rhombohedral SiTe (space group R3m, rhombohedral) by r2SCAN+rVV10 -> modulus of rigidity 39 GPa, Young's modulus E 89 GPa
K2S2O6 (space group P321) by r2SCAN+rVV10 -> modulus of rigidity 11 GPa, Young's modulus E 29 GPa
ZrTi2Ni2Pd2As4 (space group Pm) by DFT (r2SCAN) -> modulus of rigidity 62.5 GPa, Young's modulus E 163 GPa, Poisson's ratio 0.31, density ρ 7.69 g/cc, bulk modulus (K) 141 GPa, A_U 0.17
orthorhombic LaFeC (lanthanum iron carbide) (space group Fmmm, orthorhombic) by r2SCAN+rVV10 -> modulus of rigidity 26.8 GPa, Young's modulus E 71.4 GPa, Poisson's ratio 0.33, density ρ 6.82 g/cc, bulk modulus (K) 64.2 GPa, A_U 19
trigonal CaPtF6 (calcium platinum fluoride) (space group P-31c, trigonal) by DFT (r2SCAN) -> modulus of rigidity 13.2 GPa, Young's modulus E 33.3 GPa, Poisson's ratio 0.26, density ρ 5.00 g/cc, bulk modulus (K) 21.8 GPa, A_U 3.5 [lab value: CaPtF6 (LiSbF6 type, R-3): density = 4.86 g/cm³ (powder)]
monoclinic Ca2ZnP2 (calcium zinc phosphide) (space group P2_1/c, monoclinic) by DFT (r2SCAN) -> modulus of rigidity 32.2 GPa, Young's modulus E 81.8 GPa, Poisson's ratio 0.27, density ρ 3.14 g/cc, bulk modulus (K) 59.3 GPa, A_U 0.45
hexagonal YNiPtGa intermetallic (space group P6_3mc, hexagonal) by DFT (r2SCAN) -> modulus of rigidity 42.4 GPa, Young's modulus E 113 GPa, Poisson's ratio 0.33, density ρ 9.75 g/cc, bulk modulus (K) 107 GPa, A_U 0.15
Cu2ZnSiSe4 (space group I-42m) by DFT (r2SCAN) -> modulus of rigidity 31.4 GPa, Young's modulus E 82.3 GPa, Poisson's ratio 0.31, density ρ 5.27 g/cc, bulk modulus (K) 71.9 GPa, A_U 0.75 [lab value: Cu2ZnSiSe4 (wurtz-stannite, Pmn21): density = 5.242 g/cm³ (300 K, X-ray)]
trigonal Mo3CrGa2C2 (molybdenum chromium gallium carbide) (space group P3m1, trigonal) by DFT (r2SCAN) -> modulus of rigidity 104 GPa, Young's modulus E 264 GPa, Poisson's ratio 0.27, density ρ 8.08 g/cc, bulk modulus (K) 189 GPa, A_U 0.22
CdGaSbTe (space group R3m) by r2SCAN+rVV10 -> modulus of rigidity 23 GPa, Young's modulus E 58 GPa
orthorhombic FeNi4Pt intermetallic (space group Cmmm, orthorhombic) by DFT (r2SCAN) -> modulus of rigidity 99.2 GPa, Young's modulus E 258 GPa, Poisson's ratio 0.30, density ρ 11.5 g/cc, bulk modulus (K) 216 GPa, A_U 0.78
tetragonal Ni2Be2Ga intermetallic (space group I4/mmm, tetragonal) by DFT (r2SCAN) -> modulus of rigidity 59 GPa, Young's modulus E 159 GPa
rhombohedral NbO24P6Ti3V2 (space group R3, rhombohedral) by r2SCAN+U -> modulus of rigidity 58.1 GPa, Young's modulus E 152 GPa, Poisson's ratio 0.31, density ρ 3.33 g/cc, bulk modulus (K) 133 GPa, A_U 0.07
tetragonal Mg2Si (magnesium silicide) (space group P4/nmm, tetragonal) by DFT (r2SCAN) -> modulus of rigidity 33.0 GPa, Young's modulus E 82.8 GPa, Poisson's ratio 0.26, density ρ 2.13 g/cc, bulk modulus (K) 55.9 GPa, A_U 0.49 [lab value: Mg2Si (Fm-3m): shear modulus = 47.6 GPa (single crystal, isotropic average of measured single-crystal elastic constants), Poisson's ratio = 0.18, bulk modulus = 57 GPa; Mg2Si (antifluorite, Fm-3m): Young's modulus = 120 GPa; Mg2Si (cubic, Fm-3m): density = 1.94 g/cm³ (298 K)]
monoclinic Fe2Zn5 intermetallic (space group C2/m, monoclinic) by DFT (r2SCAN) -> modulus of rigidity 43 GPa, Young's modulus E 114 GPa
tetragonal SrMnRhGe2 (strontium manganese rhodium germanide) (space group I-4m2, tetragonal) by DFT (r2SCAN) -> modulus of rigidity 49.7 GPa, Young's modulus E 123 GPa, Poisson's ratio 0.24, density ρ 6.74 g/cc, bulk modulus (K) 77.7 GPa, A_U 0.28
monoclinic AlO4P (space group P2_1/c, monoclinic) by DFT (r2SCAN) -> modulus of rigidity 37 GPa, Young's modulus E 91 GPa [lab value: AlO4P (berlinite, P3121): shear modulus = 33 GPa (298 K, isotropic average, constant electric field)]
rhombohedral SrCoNi2 intermetallic (space group R-3m, rhombohedral) by DFT (r2SCAN) -> modulus of rigidity 33.7 GPa, Young's modulus E 87.7 GPa, Poisson's ratio 0.30, density ρ 5.90 g/cc, bulk modulus (K) 70.7 GPa, A_U 3.9
monoclinic Y4CoGa intermetallic (space group C2/c, monoclinic) by DFT (r2SCAN) -> modulus of rigidity 19.9 GPa, Young's modulus E 52.6 GPa, Poisson's ratio 0.32, density ρ 5.13 g/cc, bulk modulus (K) 47.7 GPa, A_U 3.6
monoclinic La3Ni4Ga2 intermetallic (space group C2/m, monoclinic) by DFT (r2SCAN) -> modulus of rigidity 20.8 GPa, Young's modulus E 57.8 GPa, Poisson's ratio 0.39, density ρ 7.47 g/cc, bulk modulus (K) 84.7 GPa, A_U 2.6
Fe2CoB2 (space group P4/mbm) by DFT (r2SCAN) -> modulus of rigidity 157 GPa, Young's modulus E 387 GPa
Pd4CuAu (space group P4/mmm) by DFT (r2SCAN) -> modulus of rigidity 45.8 GPa, Young's modulus E 126 GPa, Poisson's ratio 0.38, density ρ 12.8 g/cc, bulk modulus (K) 176 GPa, A_U 2.0
trigonal NaLiMnTe2 (sodium lithium manganese telluride) (space group P3m1, trigonal) by r2SCAN+rVV10 -> modulus of rigidity 15 GPa, Young's modulus E 39 GPa
cubic PtCu22Au4 intermetallic (space group F-43m, cubic) by DFT (r2SCAN) -> modulus of rigidity 49 GPa, Young's modulus E 133 GPa
orthorhombic SrLa2O4 (strontium lanthanum oxide) (space group Pnma, orthorhombic) by DFT (r2SCAN) -> modulus of rigidity 43.4 GPa, Young's modulus E 111 GPa, Poisson's ratio 0.28, density ρ 6.11 g/cc, bulk modulus (K) 77.7 GPa, A_U 0.50
trigonal Be8C3MgN2 (space group P-3m1, trigonal) by DFT (r2SCAN) -> modulus of rigidity 210 GPa, Young's modulus E 467 GPa
orthorhombic LaCuAl2 intermetallic (space group Cmcm, orthorhombic) by DFT (r2SCAN) -> modulus of rigidity 44.5 GPa, Young's modulus E 113 GPa, Poisson's ratio 0.26, density ρ 5.06 g/cc, bulk modulus (K) 79.3 GPa, A_U 0.66
Ca2Y3Pt2 (space group C2/m) by DFT (r2SCAN) -> modulus of rigidity 25.4 GPa, Young's modulus E 64.7 GPa, Poisson's ratio 0.27, density ρ 6.18 g/cc, bulk modulus (K) 45.9 GPa, A_U 0.39
Fe4Pt5Ga (space group P4/mmm) by DFT (r2SCAN) -> modulus of rigidity 82.3 GPa, Young's modulus E 219 GPa, Poisson's ratio 0.33, density ρ 15 g/cc, bulk modulus (K) 215 GPa, A_U 0.64
tetragonal Mg2Pd2Sn intermetallic (space group P4/mbm, tetragonal) by DFT (r2SCAN) -> modulus of rigidity 32.2 GPa, Young's modulus E 86.5 GPa, Poisson's ratio 0.34, density ρ 7.06 g/cc, bulk modulus (K) 87.4 GPa, A_U 1.3
tetragonal BaMg2IrAl intermetallic (space group P4/mmm, tetragonal) by DFT (r2SCAN) -> modulus of rigidity 32.4 GPa, Young's modulus E 82.6 GPa, Poisson's ratio 0.27, density ρ 5.33 g/cc, bulk modulus (K) 60.1 GPa, A_U 3.4
tetragonal TiNbAl2 intermetallic (space group P4/mmm, tetragonal) by DFT (r2SCAN) -> modulus of rigidity 71.7 GPa, Young's modulus E 184 GPa, Poisson's ratio 0.28, density ρ 4.97 g/cc, bulk modulus (K) 138 GPa, A_U 2.8